At the rVV10 level, GeTi3C3Sn (P3m1) shows a volume of 16.2 Å³/atom.
At the DFT-HSE06 level, CsCd4As3 (R-3m) shows a computed least direct gap of 0.08 eV, a density of 5.88 g/cm³ and an energy above competing phases of 8 meV/atom.
At the DFT-PBE level, BP (P63/mmc) shows a computed least direct gap of 0.61 eV. As measured, BP (F-43m) has a smallest direct gap of 4.25 eV (film, photo- and electroreflectance).
At the DFT-r2SCAN level, BaAl2Si2O8 (P21/c) shows an electronic permittivity of 2.52, a lowest optical vibration at Γ of 66 cm⁻¹ and a highest vibration at Γ, with the longitudinal shift of 1129 cm⁻¹.
According to DFT-PBEsol, ZrGeSb (P4/nmm) has a lattice constant a of 3.782 Å, a lattice constant c of 8.595 Å, a density of 7.718 g/cm³, a mean distance to the nearest neighbour of 2.822 Å and a shortest distance between two atoms of 2.674 Å.
At the DFT-r2SCAN level, Zr2Tc (Cmcm) shows a density of 7.92 g/cm³, an energy above competing phases of -7 meV/atom, a cohesive energy of 6.19 eV/atom and a states at Fermi level of 0.67 per eV per atom.
At the DFT-r2SCAN level, KLaRe2O6 (Pmma) shows a density of 8.57 g/cm³ and a cohesive energy of 5.90 eV/atom.
At the PET-OMAD-S (machine-learned potential) level, scheelite-type BaWO4 (I41/a) shows an elastic constant C44 of 26.23 GPa, a Poisson's ratio (Hill average) of 0.321, a longitudinal speed of sound in a polycrystal of 3.797 km/s, a transverse speed of sound in a polycrystal of 1.950 km/s and an elastic Debye temperature of 255.2 K.
According to PBEsol+DMFT at 600 K with U = 5.7 eV, paramagnetic, Pr2Ti2O3Se2 (I4/mmm) (u: 5.7, double counting: following, kelvin: 600) (remark: 4f levels left out; 4f moments left out) has a paramagnet's gap by DMFT of 0.0 eV, a mass enhancement by DMFT of 2.1, an electronic heat capacity coefficient γ by DMFT, per formula unit of 21.5 mJ/(mol K²), a paramagnet's largest lasting local moment along one axis by DMFT of 0.8 μB and a largest instantaneous local moment along one axis by DMFT of 1.66 μB.
At the r2SCAN+rVV10 level, cubic KSbF6 shows a volume of 15.7 Å³/atom.
According to DFT-PBE, Li2O (Fm-3m) (+1% biaxial strain in the (001) plane) has a computed smallest direct gap of 4.740 eV.
According to DFT-PBE, SnGeSi4 (Imm2) (remark: doubtful: it includes the strain energy of another functional's geometry) has a formation energy of 0.11 eV/atom.